Within r²SCAN, SmPd2Ge (Pnma) is found to have a bulk elastic modulus of 122 GPa.
Within r²SCAN+rVV10, indium monosulfide (R3̄m) is found to have a bulk elastic modulus of 32 GPa.
YScTi₂Ge₂ (P4mm) was studied in r²SCAN, where its bulk elastic modulus equals 96 GPa.
Within r²SCAN, W₅Re₂C₇ (C2) is found to have a bulk elastic modulus of 415 GPa.
Ti₃GeC₂ (P6₃/mmc) was studied in B3LYP, where its bulk elastic modulus equals 174 GPa. Experiment gives it a bulk modulus of 169 GPa (sound velocities).
Ca3Co2O6 (C2/c) was studied in r²SCAN+U, where its bulk elastic modulus equals 143 GPa. Experimentally, Ca3Co2O6 (R-3c) has a bulk modulus of 154 GPa (powder, 295 K, synchrotron XRD in a diamond anvil cell to 32 GPa).
Within r²SCAN, Sr₂BeSi₂O₇ (P4̄2₁m) is found to have a bulk elastic modulus of 113 GPa.
Li₄TaO₄ (I4/m) was studied in r²SCAN, where its bulk elastic modulus equals 83 GPa.
Mg4Pt2GaGe (P-6m2) was studied in r²SCAN, where its bulk elastic modulus equals 99 GPa.
Within PET-OMat-S (machine-learned potential), ordered TiSe₀.₇₅S₀.₂₅ (C2) is found to have a bulk elastic modulus of 111 GPa.
Within optB88-vdW, rocksalt strontium oxide (remark: doubtful) is found to have a bulk elastic modulus of 94 GPa. Experimentally, it has a bulk modulus of 87.3 GPa (298 K, adiabatic).
Zr₂Ti₂PbSn (I4mm) was studied in GGA-PBEsol, where its bulk elastic modulus equals 115 GPa.